{"compound": "CrP2 (chromium phosphide)", "space_group": "Cmc21", "method": "PBEsol, harmonic, at constant volume", "PBEsol harmonic phonon heat capacity CV at 298 K [J/(mol K)]": 60.3}
{"compound": "TaMo2 intermetallic", "space_group": "I4/mmm", "method": "PET-OMAD-S (machine-learned potential)", "softest optical mode frequency at q = 0 (negative if unstable) [cm⁻¹]": 160.2, "coefficient of linear expansion at 300 K averaged over the three principal axes [×10⁻⁶ K⁻¹]": 5.271, "in-plane (⊥ c) coefficient of linear thermal expansion at 300 K [×10⁻⁶ K⁻¹]": 5.001, "CTE ∥ c at 300 K [×10⁻⁶ K⁻¹]": 5.809, "Grüneisen γ(300 K)": 1.530, "molar heat capacity at constant pressure and 300 K [J/(mol K)]": 70.68}
{"compound": "cubic GaSb", "method": "PET-OMAD-S (machine-learned potential)", "coefficient of linear expansion at 300 K averaged over the three principal axes [×10⁻⁶ K⁻¹]": 6.458, "Grüneisen γ(300 K)": 0.668, "molar heat capacity at constant pressure and 300 K [J/(mol K)]": 47.86, "entropy at 298.15 K [J/(mol K)]": 78.82, "measured": "linear thermal expansion coefficient = 6.9 10⁻⁶/K (zincblende, 300 K), Grüneisen parameter = 0.75 (high-temperature value, thermal expansion), heat capacity = 48.5 J/(mol K) (298.15 K), standard entropy = 76.1 J/(mol K) (298 K)"}
{"compound": "K2Pb2Se3 (potassium lead selenide)", "space_group": "R3", "method": "a learned potential, harmonic, at constant volume, on a structure that the potential relaxed and DFT didn't", "constant-volume heat capacity CV at 298 K (MLIP, harmonic approximation) [J/(mol K)]": 170.8}
{"compound": "B2 AuZn", "space_group": "Pm-3m", "method": "PBEsol, quasi-harmonic to first order, at constant pressure, with the electrons' part, if any", "PBEsol specific heat at constant pressure at 300 K [J/(mol K)]": 52.8, "measured": "heat capacity = 52.6 J/(mol K) (298 K)"}
{"compound": "CuV2O4 (copper vanadium oxide)", "space_group": "Fd-3m", "system": "double counting: following, kelvin: 600", "method": "PBEsol+DMFT at 600 K", "magnetic-ion contribution to the states at the poorer edge of the DMFT gap (0 if there is no gap or a wide band sets it) [%]": 0.0, "electronic heat capacity coefficient by DMFT [mJ/(mol K²)]": 162.4}
{"compound": "K4BeSb2 (potassium beryllium antimonide)", "space_group": "R-3m", "method": "r2SCAN+rVV10, quasi-harmonic to first order, at constant pressure", "r2SCAN isobaric heat capacity at 300 K [J/(mol K)]": 168.7}
{"compound": "wurtzite BeO", "space_group": "P63mc", "system": "at 3 GPa", "method": "DFT (PBEsol)", "softest optical mode frequency at q = 0 (negative if unstable) [cm⁻¹]": 324.0, "coefficient of linear expansion at 300 K averaged over the three principal axes [×10⁻⁶ K⁻¹]": 3.993, "in-plane (⊥ c) coefficient of linear thermal expansion at 300 K [×10⁻⁶ K⁻¹]": 4.177, "CTE ∥ c at 300 K [×10⁻⁶ K⁻¹]": 3.624, "Grüneisen γ(300 K)": 0.883, "molar heat capacity at constant pressure and 300 K [J/(mol K)]": 25.44, "measured": "BeO (P63mc) at ambient pressure: linear thermal expansion coefficient = 8 10⁻⁶/K (ceramic, typical value), linear thermal expansion coefficient = 7.8 10⁻⁶/K (in the basal plane, 301 to 747 K), linear thermal expansion coefficient = 8.9 10⁻⁶/K (along c, 301 to 1405 K), Grüneisen parameter = 1.27, heat capacity = 25.4 J/(mol K) (298.15 K)"}
{"compound": "filled skutterudite SrRu4Sb12", "method": "PBEsol, quasi-harmonic to first order, at constant pressure, with the electrons' part, if any", "PBEsol specific heat at constant pressure at 300 K [J/(mol K)]": 418}
{"compound": "4H-Ge", "space_group": "P63/mmc", "method": "DFT (PBEsol)", "softest optical mode frequency at q = 0 (negative if unstable) [cm⁻¹]": 42.42, "coefficient of linear expansion at 300 K averaged over the three principal axes [×10⁻⁶ K⁻¹]": 5.912, "in-plane (⊥ c) coefficient of linear thermal expansion at 300 K [×10⁻⁶ K⁻¹]": 5.751, "CTE ∥ c at 300 K [×10⁻⁶ K⁻¹]": 6.234, "Grüneisen γ(300 K)": 0.715, "molar heat capacity at constant pressure and 300 K [J/(mol K)]": 23.21, "measured": "Ge (Fd-3m): linear thermal expansion coefficient = 6.1 10⁻⁶/K (273 to 373 K), linear thermal expansion coefficient = 5.75 10⁻⁶/K (273 to 373 K), Grüneisen parameter = 0.72 (298 K); Ge (diamond, Fd-3m): linear thermal expansion coefficient = 5.75 10⁻⁶/K, heat capacity = 22.5 J/(mol K) (300 K)"}
{"compound": "Rb4N5(N3)I2", "space_group": "Amm2", "system": "element: N", "method": "PBEsol, harmonic", "ω_upper/ω_lower for the first phonon band gap (PBEsol, 1 if none)": 3.86, "E_ZPE from PBEsol phonons [meV atom⁻¹]": 71.9, "vibrational contribution to the entropy at T = 298 K from DFT-PBEsol [J/(mol K)]": 539, "PBEsol harmonic phonon heat capacity CV at 298 K [J/(mol K)]": 260, "normalized first moment of the N partial phonon DOS (PBEsol) [cm⁻¹]": 634, "PBEsol rms displacement of N along one axis at 298 K [angstrom]": 0.261}
{"compound": "cubic K2Sn2O3", "method": "PBEsol, quasi-harmonic to first order, at constant pressure, with the electrons' part, if any", "PBEsol specific heat at constant pressure at 300 K [J/(mol K)]": 163.1}
{"compound": "YNiSi2 (yttrium nickel silicide)", "space_group": "Cmcm", "method": "r2SCAN, harmonic", "r2SCAN first phonon gap ω_top/ω_bottom (no gap = 1)": 1.1, "DFT-r2SCAN zero point energy [meV atom⁻¹]": 44.1, "phonon entropy at 298 K calculated with r2SCAN [J/(mol K)]": 102.0}
{"compound": "Mn7O8", "space_group": "Fm-3m", "method": "a learned potential, harmonic, on a structure that the potential relaxed and DFT didn't", "upper-to-lower edge frequency ratio of the lowest phonon band gap (machine-learning potential, 1 if no gap)": 1.03, "EZP (ML potential) [meV atom⁻¹]": 59.2, "MLIP vibrational entropy S_vib at 298 K [J/(mol K)]": 298}
{"compound": "SrCaPd4P4", "space_group": "Cmmm", "method": "DFT (PBEsol)", "coefficient of linear expansion at 300 K averaged over the three principal axes [×10⁻⁶ K⁻¹]": 14.65, "Grüneisen γ(300 K)": 2.307, "molar heat capacity at constant pressure and 300 K [J/(mol K)]": 241.2, "entropy at 298.15 K [J/(mol K)]": 333.3}
{"compound": "BaRh4Sb12", "space_group": "Im-3", "method": "a learned potential, quasi-harmonic to first order, at constant pressure, on a structure that the potential relaxed and DFT didn't", "MLIP-predicted specific heat at constant pressure at 300 K [J/(mol K)]": 411}
{"compound": "La3Ce2Ru3Al2 intermetallic", "space_group": "I213", "method": "a learned potential, quasi-harmonic to first order, at constant pressure, on a structure that the potential relaxed and DFT didn't", "MLIP-predicted specific heat at constant pressure at 300 K [J/(mol K)]": 241}
{"compound": "B2 CoAl", "space_group": "Pm-3m", "method": "DFT (PBE)", "coefficient of linear expansion at 300 K averaged over the three principal axes [×10⁻⁶ K⁻¹]": 9.871, "Grüneisen γ(300 K)": 1.695, "molar heat capacity at constant pressure and 300 K [J/(mol K)]": 44.48, "entropy at 298.15 K [J/(mol K)]": 43.90, "measured": "standard entropy = 54.4 J/(mol K) (cubic, 298 K)"}
{"compound": "BeCo2O4 (beryllium cobalt oxide)", "space_group": "Fd-3m", "method": "r2SCAN+U, harmonic", "r2SCAN+U top-to-bottom frequency ratio of the first phonon gap (1 if gapless)": 1, "zero-point vibrational energy (ZPVE) calculated with r2SCAN+U [meV atom⁻¹]": 94.6, "lattice vibrational entropy at 298 K from r²SCAN+U harmonic phonons [J/(mol K)]": 70.0}
{"compound": "β1-V2H", "method": "PBEsol+DMFT at 600 K with a fixed double counting", "magnetic-ion contribution to the states at the poorer edge of the DMFT gap (0 if there is no gap or a wide band sets it) [%]": 0.0, "electronic heat capacity coefficient by DMFT [mJ/(mol K²)]": 6.6, "measured": "VH0.5 (alloy): Sommerfeld coefficient = 4.54 mJ/(mol K²)"}
{"compound": "BaSr3Te4 (barium strontium telluride)", "space_group": "Pm-3m", "method": "DFT (PBEsol)", "coefficient of linear expansion at 300 K averaged over the three principal axes [×10⁻⁶ K⁻¹]": 15.25, "Grüneisen γ(300 K)": 1.467, "molar heat capacity at constant pressure and 300 K [J/(mol K)]": 200.08, "entropy at 298.15 K [J/(mol K)]": 377.76}
{"compound": "rock-salt LiF", "method": "r2SCAN, harmonic", "r2SCAN first phonon gap ω_top/ω_bottom (no gap = 1)": 1, "DFT-r2SCAN zero point energy [meV atom⁻¹]": 62.5, "phonon entropy at 298 K calculated with r2SCAN [J/(mol K)]": 34.2, "molar heat capacity at constant volume at 298 K (harmonic, r²SCAN) [J/(mol K)]": 39.8, "measured": "standard entropy = 8.523 cal/(mol K) (rock-salt), heat capacity = 42 J/(mol K) (300 K)"}
{"compound": "CsCl-type LiAg", "space_group": "Pm-3m", "method": "PBEsol, harmonic", "ω_upper/ω_lower for the first phonon band gap (PBEsol, 1 if none)": 3.1, "E_ZPE from PBEsol phonons [meV atom⁻¹]": 39.0, "vibrational contribution to the entropy at T = 298 K from DFT-PBEsol [J/(mol K)]": 68.0, "PBEsol harmonic phonon heat capacity CV at 298 K [J/(mol K)]": 44.4}
{"compound": "Li4MgZn3As4", "space_group": "P-43m", "method": "PET-OMAD-S (machine-learned potential)", "coefficient of linear expansion at 300 K averaged over the three principal axes [×10⁻⁶ K⁻¹]": 16.22, "Grüneisen γ(300 K)": 1.234, "molar heat capacity at constant pressure and 300 K [J/(mol K)]": 276.0, "entropy at 298.15 K [J/(mol K)]": 353.4}